Within r²SCAN+rVV10 shifted to the HSE06 gap, BaSrSeF<sub>2</sub> [P4mm, no. 99] is found to have a refractive index at long wavelengths of 1.84, an electronic permittivity of 3.37, a refractive index at 589 nm of 1.90, a birefringence at long wavelengths of 0.056, a birefringence at 589 nm of 0.073 and a Abbe number of 19.
Ir<sub>3</sub>Si [I4/mcm, no. 140] (evaluated at temperature T = 300 K) was studied in r2SCAN meta-GGA, where its cubic forces at classical thermal displacements percent of harmonic equals 14, its four phonon percent of heat carrying phonons scattering equals 18 and its tunnelling percent of conductivity equals 4.
Within r²SCAN+rVV10, c-BN(100)/tetragonal Rb<sub>2</sub>HgO<sub>2</sub>(001) is found to have a work of separation of 0.710 J/m², a shortest distance across of 1.40 Å and an interface dipole of 3.32 eV.
PuNbO4 [C2/c] was studied in HSE06 hybrid DFT, where its calculated least direct gap equals 2.67 eV.
Rh<sub>2</sub>TaGe [Cmcm, no. 63] was studied in r2SCAN meta-GGA, where its mean interband ε2 from 800 to 2500 nm equals 23.
The (001) surface of ScHfZr<sub>2</sub> [Pnma, no. 62] (19.2 Å thick) was studied in HSE06 hybrid DFT, where its density of states within about 0.2 eV of the Fermi level equals 0.618 states/eV per atom.
rhombohedral Al<sub>2</sub>O<sub>3</sub>(0001)/rhombohedral AlF<sub>3</sub>(0001), coincidence cell 2 was studied in r²SCAN+rVV10, where its work of separation equals 2.28 J/m², its shortest distance across equals 1.83 Å and its interface dipole equals -2.38 eV.
Within linear response in r²SCAN, Hf<sub>3</sub>ZrN<sub>2</sub> [Pm, no. 6] is found to have an electron-phonon coupling λ of 0.44.
Within r²SCAN+rVV10, InGa<sub>2</sub>As<sub>3</sub> [Cc, no. 9] (evaluated at temperature T = 600 K) is found to have a lattice thermal conductivity within one 100 nm grain (a) of 4.1 W/(m K), a lattice thermal conductivity within one 100 nm grain (b) of 3.6 W/(m K) and a lattice thermal conductivity within one 100 nm grain (c) of 3.9 W/(m K).
Sr<sub>2</sub>In<sub>2</sub>Bi<sub>2</sub>Sb [C2/m, no. 12] was studied in r²SCAN+rVV10, where its elastic constant (C46) equals 1.4 GPa.
RhZnIn [P-62m, no. 189] was studied in r2SCAN meta-GGA, where its states at the Fermi level per eV per atom of its element (Rh 4d) equals 0.49, its states at the Fermi level per eV per atom of its element (Zn 3d) equals 0.013, its states at the Fermi level per eV per atom of its element (In 5s) equals 0.099 and its states at the Fermi level per eV per atom of its element (In 5p) equals 0.37.
Within PET-OMat-S (machine-learned potential), thallium bismuth selenide [R3m, no. 160] is found to have a lowest optical phonon at the zone centre (negative if imaginary) of 35.00 cm⁻¹.
Within r²SCAN+rVV10, KS<sub>2</sub>F<sub>9</sub> [P-1, no. 2] is found to have an electron effective mass of 31.00 m_e.
V<sub>Cu</sub> in Cu<sub>2</sub>B<sub>2</sub>SeS<sub>3</sub> [C2, no. 5] (at the defect's most favorable μ limit) was studied in r²SCAN with HSE06 band edges, where its formation energy with Fermi level in mid gap equals -0.49 eV.
a rhombohedral Ti<sub>2</sub>O<sub>3</sub>(01-12)/monoclinic AlGa<sub>3</sub>N<sub>4</sub>(010) [wurtzite (11-20)] stack was studied in r²SCAN+rVV10 with HSE06 band edges (remark: this method failed a lab check: a barrier's change between two metals on one substrate), where its electron barrier equals 0.526 eV and its hole barrier equals 3.21 eV.
Within r2SCAN meta-GGA, ScNi2Zn [Fm-3m] is found to have a unscreened plasma energy of free electrons of 6.15 eV, a lowest plasmon of 6.41 eV, a plasmonic quality −ε1/ε2 at 633 nm of 0.32, a sunlight absorbed by an opaque piece of 37 %, a daylight through a 10 nm film of 33 % and a mean interband ε2 from 800 to 2500 nm of 19.
Within r²SCAN+rVV10, Hg2CdSe3 [Cc] is found to have an elastic constant (C11) of 75.7 GPa, an elastic constant (C12) of 44.4 GPa, an elastic constant (C13) of 40.1 GPa, an elastic constant (C22) of 75.8 GPa, an elastic constant (C23) of 40.1 GPa and an elastic constant (C33) of 80.5 GPa.
La3VO6 [Cmc21] was studied in r²SCAN+U with independent particles and r²SCAN+U's gap, where its spread of the onset of absorption between polarisations equals 0.02 eV, its electronic permittivity by independent particles equals 4.45, its absorption coefficient at 589 nm equals 2.40 per μm and its limiting solar efficiency of a film 50 nm thick equals 4.6 %.
Within DFT (PBEsol), C15 NbCo<sub>2</sub> [Fd-3m, no. 227] ([111] axis strained uniaxially by -2.4%) is found to have a volume of 12 Å³/atom. When unstrained NbCo2 (Fd-3m) is measured, the volume is 12.95 Å³/atom (diffraction).
Within r²SCAN+rVV10, a-(HfO<sub>2</sub>)<sub>0.79</sub>(SiO<sub>2</sub>)<sub>0.092</sub>(ZrO<sub>2</sub>)<sub>0.092</sub>(Ta<sub>2</sub>O<sub>5</sub>)<sub>0.026</sub> (remark: a learned potential made the glass) is found to have a harmonic heat capacity (100 K) of 0.122 J/(g K), a harmonic heat capacity (150 K) of 0.182 J/(g K), a harmonic heat capacity (200 K) of 0.230 J/(g K), a harmonic heat capacity (250 K) of 0.267 J/(g K), a harmonic heat capacity (300 K) of 0.294 J/(g K) and a harmonic heat capacity (400 K) of 0.330 J/(g K).
Within r²SCAN+rVV10, RhSnTe4 [C2/m] is found to have a mean Bader basin volume (Rh) of 17.6 Å³, a mean Bader basin volume (Sn) of 21.0 Å³ and a mean Bader basin volume (Te) of 32.5 Å³.
AgTaO<sub>2</sub>F<sub>2</sub> [P2<sub>1</sub>/m, no. 11] was studied in r2SCAN meta-GGA, where its gap slope with pressure equals -4.3 meV/GPa, its calculated gap slope with log volume equals 0.24 eV, its calculated least direct gap slope with log volume equals -0.24 eV and its hydrostatic bulk modulus equals 55.2 GPa.
Within r²SCAN + spin-orbit coupling, holes in the valence band of 3R-zirconium dichloride (remark: The undoped crystal's own electrons and holes change the coefficient by 10 μV/K or more up to 10¹⁸ per cm³ at 900 K, and the second set's often at heavier doping and lower temperature too. Those values hang on the gap, and on giving electrons and holes the same relaxation time. r2SCAN usually makes a gap too narrow. HSE06 gives these bands a gap of 1.36 eV) is found to have a highest power factor over relaxation time (300 K) of 16 ×10¹⁰ W/(m K² s), a highest power factor over relaxation time (600 K) of 32 ×10¹⁰ W/(m K² s) and a highest power factor over relaxation time (900 K) of 47 ×10¹⁰ W/(m K² s).
WC-type ruthenium monoboride (at 4.5 GPa) was studied in PBEsol+DMFT, where its largest lasting moment of a d shell in the paramagnet equals 0.046 μB, its largest instantaneous moment of a d shell equals 1.505 μB and its mass enhancement of the quasiparticles equals 1.123.
SrAg2InSn [Imm2] was studied in r2SCAN meta-GGA, where its elastic constant (C11) equals 87.7 GPa, its elastic constant (C12) equals 23.3 GPa, its elastic constant (C13) equals 45.0 GPa, its elastic constant (C22) equals 82.6 GPa, its elastic constant (C23) equals 47.9 GPa and its elastic constant (C33) equals 86.9 GPa.
Within r²SCAN, against HSE06's band edges, Ga<sub>Zr</sub> in Zr<sub>3</sub>TiO<sub>8</sub> [I-42m, no. 121] is found to have a defect's donor level, below the conduction-band bottom of 4.11 eV, a defect's acceptor level, above the valence-band top of 1.02 eV, a defect's deepest level, from the nearer band edge of 1.02 eV, a peak of the defect's emission of 3.09 eV and a defect's classical barrier to capture of 2.03 eV.
sodium orthothioborate [C2/c, no. 15] was studied in HSE06 hybrid DFT, where its calculated band gap equals 3.6 eV.
BaSn<sub>2</sub>O<sub>3</sub> [C2, no. 5] was studied in r2SCAN meta-GGA (remark: signs depend on the cell's orientation), where its Pockels coefficient (r22) equals 3.25 pm/V, its Pockels coefficient (r41) equals 3.19 pm/V, its Pockels coefficient (r12) equals 3.05 pm/V, its Pockels coefficient (r61) equals -2.15 pm/V, its Pockels coefficient (r32) equals 2.08 pm/V and its Pockels coefficient (r63) equals 1.10 pm/V.
Within r²SCAN shifted to the HSE06 gap, Ba<sub>2</sub>ThRuO<sub>6</sub> [C2/m, no. 12] is found to have a calculated onset above band gap of 0.10 eV, an onset of direct absorption at 10 per μm of 3.35 eV, a direct absorption at 589 nm of 3.6 per μm and an efficiency of an ideal solar cell 0.5 μm thick by direct absorption of 18.5 %.
InGa<sub>3</sub>Te<sub>2</sub>Se<sub>2</sub> [Cm, no. 8] ([010] axis strained uniaxially by -3%) was studied in HSE06+D3, where its lattice constant a equals 17.34 Å, its lattice constant b equals 3.859 Å, its lattice constant c equals 6.941 Å, its density equals 5.329 g/cm³, its mean distance to the nearest neighbour equals 2.535 Å and its shortest distance from Ga to its first shell of neighbours equals 2.479 Å.
an Ir(111)/SrHfO<sub>3</sub>(001) (orthorhombic perovskite type) stack was studied in r²SCAN+rVV10 (remark: this method failed a lab check: a work of adhesion's change between two substrates), where its work of separation equals 1.43 J/m², its work of adhesion (at most twice the metal's surface energy) equals 1.43 J/m² and its contact angle equals 121 degrees.
amorphous Hf70Ba30 oxide was studied in r²SCAN+rVV10 (remark: a learned potential made the glass; this method failed its lab check; its conductivities tend to be low), where its Allen-Feldman thermal conductivity at 300 K equals 0.616 W/(m K) and its thermal diffusivity at 300 K equals 0.285 mm²/s.